DFT results

r²SCAN gives α-lithium gallium oxide a field gradient Vzz (Li) of 0.041 ×10²¹ V/m², a field gradient's asymmetry (Li) of 0.00, a quadrupole coupling size (Li) of 0.040 MHz, a highest NQR line (Li) of 0.020 MHz, a field gradient Vzz (Ga) of 1.60 ×10²¹ V/m² and a field gradient's asymmetry (Ga) of 0.00. In the lab, LiGaO2 (Pna21) shows a field gradient asymmetry of 0.37 (for Ga, by solid-state NMR, on a powder).
r2SCAN+U+rVV10 predicts that CsCdCo2Cl8 in P-1 has a field gradient Vzz (Co) of -6.24 ×10²¹ V/m², a field gradient's asymmetry (Co) of 0.15, a quadrupole coupling size (Co) of 63.3 MHz and a highest NQR line (Co) of 13.5 MHz.
r2SCAN+rVV10 gives KBaLaBr6 in P-31c a field gradient Vzz (Br) of 7.38 ×10²¹ V/m², a field gradient's asymmetry (Br) of 0.69, a quadrupole coupling size (Br) of 55.1 MHz and a highest NQR line (Br) of 29.6 MHz.
r²SCAN predicts that AcZr2F11 in Ibam has a field gradient Vzz (Ac) of 11.8 ×10²¹ V/m², a field gradient's asymmetry (Ac) of 0.70, a field gradient Vzz (Zr) of -6.41 ×10²¹ V/m², a field gradient's asymmetry (Zr) of 0.72, a quadrupole coupling size (Zr) of 27.3 MHz and a highest NQR line (Zr) of 7.55 MHz.
r²SCAN gives La2Ir4Ga3Ge in P-4m2 a field gradient Vzz (La) of -0.42 ×10²¹ V/m², a quadrupole coupling size (La) of 2.11 MHz, a highest NQR line (La) of 0.445 MHz, a field gradient Vzz (Ge) of -2.71 ×10²¹ V/m² and a field gradient's asymmetry (Ge) of 0.00.
r²SCAN predicts that CaAgAl3 in Cmcm has a field gradient Vzz (Ca) of 1.57 ×10²¹ V/m², a field gradient's asymmetry (Ca) of 0.03, a quadrupole coupling size (Ca) of 1.55 MHz, a highest NQR line (Ca) of 0.332 MHz, a field gradient Vzz (Ag) of -6.56 ×10²¹ V/m² and a field gradient's asymmetry (Ag) of 0.30.
r²SCAN predicts that ZrSe in P6_3/mmc has a field gradient Vzz (Zr) of -0.44 ×10²¹ V/m², a field gradient's asymmetry (Zr) of 0.00, a quadrupole coupling size (Zr) of 1.87 MHz, a highest NQR line (Zr) of 0.560 MHz, a field gradient Vzz (Se) of 7.28 ×10²¹ V/m² and a field gradient's asymmetry (Se) of 0.00.
r2SCAN+rVV10 predicts that Ag2ZnSiTe4 in I-42m has a field gradient Vzz (Ag) of -4.15 ×10²¹ V/m², a field gradient's asymmetry (Ag) of 0.00, a field gradient Vzz (Zn) of 2.03 ×10²¹ V/m², a field gradient's asymmetry (Zn) of 0.00, a quadrupole coupling size (Zn) of 6.00 MHz and a highest NQR line (Zn) of 1.80 MHz.
r²SCAN gives BaCoNiGe2 in I-4m2 a field gradient Vzz (Ge) of 7.26 ×10²¹ V/m², a field gradient's asymmetry (Ge) of 0.22, a quadrupole coupling size (Ge) of 34.4 MHz and a highest NQR line (Ge) of 5.71 MHz.
r²SCAN predicts that magnesium metavanadate in Amm2 has a field gradient Vzz (Mg) of 0.84 ×10²¹ V/m², a field gradient's asymmetry (Mg) of 0.97, a quadrupole coupling size (Mg) of 4.02 MHz and a highest NQR line (Mg) of 1.07 MHz.
r²SCAN predicts that Y5IrGe2 in Pnma has a field gradient Vzz (Ge) of 4.58 ×10²¹ V/m², a field gradient's asymmetry (Ge) of 0.32, a quadrupole coupling size (Ge) of 21.7 MHz and a highest NQR line (Ge) of 3.59 MHz.
r²SCAN predicts that Ba2MgZn4Sn3 in P-4m2 has a field gradient Vzz (Ba) of 4.80 ×10²¹ V/m², a field gradient's asymmetry (Ba) of 0.88, a quadrupole coupling size (Ba) of 27.4 MHz, a highest NQR line (Ba) of 15.4 MHz, a field gradient Vzz (Mg) of -1.36 ×10²¹ V/m² and a field gradient's asymmetry (Mg) of 0.00.